## TaW2 [I4/mmm]
EAM (force field) results
atomic volume: 16.4 A^3/atom

## Cs2NaAlF6 [Fm-3m]
r2SCAN+rVV10 results
atomic volume: 15.5 A^3/atom
experimental value: Cs2NaAlF6 (R-3m): volume 16.42 Å³/atom (diffraction)